* tetragonal SnIn2Te (I-42d, tetragonal): r2SCAN (remark: without LO-TO splitting) top zone-centre optical mode 195 cm^-1
* trigonal IrCdCsCl6 (P312, trigonal): PBEsol (remark: without LO-TO splitting) top zone-centre optical mode 329 cm^-1
* rhombohedral Ga5Ba6O (R-3c, rhombohedral): r2SCAN (remark: without LO-TO splitting) top zone-centre optical mode 220 cm^-1
* tetragonal Al2SrS4 (I422, tetragonal), in the unit cell of BaAl2S4: PET-OMat-S (machine-learned potential) (remark: without LO-TO splitting) top zone-centre optical mode 491 cm^-1
* monoclinic Ga3InP3Sb (Pm, monoclinic): PET-OMat-S (machine-learned potential) (remark: without LO-TO splitting) top zone-centre optical mode 329 cm^-1
* hexagonal CuLiSe (P63/mmc, hexagonal): SevenNet-l3i5 (machine-learned potential) (remark: without LO-TO splitting) top zone-centre optical mode 294 cm^-1
* monoclinic AuAgCu8 (P2/m, monoclinic): SevenNet-0 (machine-learned potential) (remark: without LO-TO splitting) top zone-centre optical mode 242 cm^-1
* LaInSe2 (Pmn21): HSE06 (remark: without LO-TO splitting) top zone-centre optical mode 202 cm^-1
* monoclinic Sn5Ag2 (C2/m, monoclinic): PET-OMat-S (machine-learned potential) (remark: doubtful; without LO-TO splitting) top zone-centre optical mode 127 cm^-1
* LiFePO4 (Cmcm): r2SCAN+U (remark: without LO-TO splitting) top zone-centre optical mode 1100 cm^-1
* monoclinic AlIn2YN4 (C2/m, monoclinic): PET-OMat-S (machine-learned potential) (remark: without LO-TO splitting) top zone-centre optical mode 606 cm^-1
* BaBeF4 (Pnma): r2SCAN (remark: without LO-TO splitting) top zone-centre optical mode 941 cm^-1
* α-Ti (P63/mmc): PBEsol (remark: without LO-TO splitting) top zone-centre optical mode 193 cm^-1
* tetragonal TiPtO4 (I41md, tetragonal): r2SCAN (remark: without LO-TO splitting) top zone-centre optical mode 772 cm^-1
* monoclinic Bi7O5F11 (C2, monoclinic): r2SCAN (remark: without LO-TO splitting) top zone-centre optical mode 595 cm^-1 [observed: highest zone-centre phonon = 595 cm⁻¹ (Raman spectroscopy)]
* orthorhombic HfCuYS4 (Imma, orthorhombic): r2SCAN (remark: without LO-TO splitting) top zone-centre optical mode 356 cm^-1
* trigonal HgAcIO6 (P312, trigonal): r2SCAN (remark: has imaginary modes; without LO-TO splitting) top zone-centre optical mode 708 cm^-1
* rhombohedral Al3VZr2 (R-3m, rhombohedral), under uniaxial strain of -1.2% in the [0001] direction: r2SCAN (remark: without LO-TO splitting) top zone-centre optical mode 462 cm^-1
* triclinic RhMgLa2O6 (P-1, triclinic): r2SCAN (remark: has imaginary modes; without LO-TO splitting) top zone-centre optical mode 696 cm^-1
* cubic GaCoRhHf (F-43m, cubic): MACE-MPA-0 (machine-learned potential) (remark: without LO-TO splitting) top zone-centre optical mode 193 cm^-1
* BaMo2O3(PO4)(P2O7) (Cc): r2SCAN+U (remark: without LO-TO splitting) top zone-centre optical mode 1204 cm^-1
* PbCd2SeTe2 (P3m1): PBEsol (remark: without LO-TO splitting) top zone-centre optical mode 181 cm^-1
* Mn2F3I (Cm): HSE06+D3 (remark: not the ground state; without LO-TO splitting) top zone-centre optical mode 472 cm^-1
* In2NP (P3m1), at 1 GPa: PET-OMAD-S (machine-learned potential) (remark: without LO-TO splitting) top zone-centre optical mode 530 cm^-1
* trigonal Cu2CdBaP2 (P-3m1, trigonal), in the unit cell of BaMgCu2P2: PET-OMat-S (machine-learned potential) (remark: without LO-TO splitting) top zone-centre optical mode 241 cm^-1
* tetragonal SnZn2SiP4 (I-4, tetragonal): PBEsol (remark: without LO-TO splitting) top zone-centre optical mode 456 cm^-1
* Ba2As (I4/mmm), +3% biaxial strain in the (100) plane: HSE03 (remark: without LO-TO splitting) top zone-centre optical mode 122 cm^-1
* double perovskite ReCoCa2O6: PBEsol+U (remark: without LO-TO splitting) top zone-centre optical mode 769 cm^-1
* tetragonal ScLiK2Cl6 (I4/m, tetragonal): PBEsol (remark: without LO-TO splitting) top zone-centre optical mode 309 cm^-1
* tetragonal Ru2NbTi (P4/mmm, tetragonal), +3.6% [100]/[001] shear strain: HSE12 (remark: without LO-TO splitting) top zone-centre optical mode 276 cm^-1
* monoclinic InZr2S4 (P2/m, monoclinic): PBEsol (remark: without LO-TO splitting) top zone-centre optical mode 343 cm^-1
* trigonal AlIn5P4As2 (P3m1, trigonal): PBEsol (remark: without LO-TO splitting) top zone-centre optical mode 426 cm^-1